| Crystal | Space group | Functional | Remark | ΔH_f [eV per atom] | measured |
|---|---|---|---|---|---|
| Sb2SO6 | C2/c, no. 15 | MACE-MPA-0+D3(BJ) (machine-learned potential) | - | -1.57 | - |
| LiAlP2Se6 | C2, no. 5 | r2SCAN+rVV10 | - | -0.60 | - |
| BaLaZr2O5 | P4/mmm, no. 123 | HSE06 | doubtful: it includes the strain energy of another functional's geometry | -3.09 | - |
| Y2GaSi2 | C2/m, no. 12 | r²SCAN | - | -0.75 | - |
| Ba2PuAmO6 | Fm-3m, no. 225 | r²SCAN | - | -3.17 | - |
| Hf5Sn3 | P63/mcm, no. 193 | r2SCAN, corrected for spin-orbit coupling | - | -0.43 | - |
| CsLi6BiO6 | R-3m | r²SCAN | - | -1.81 | - |
| BaSr3Cu2Co2O12 | Cmm2, no. 35 | r2SCAN+U | - | -1.72 | - |
| Y3Co2B2N3 | I4/mmm | r²SCAN | - | -1.31 | - |
| LiZnN | F-43m | PBEsol | - | -0.35 | formation enthalpy -137 kJ/mol (powder, high-temperature oxide melt drop solution calorimetry) |
| Li2Pd4HgGe | R-3m, no. 166 | r²SCAN | - | -0.50 | - |
| Hf7Rh6 | R-3m, no. 166 | OFR2 | doubtful: it includes the strain energy of another functional's geometry | -0.70 | - |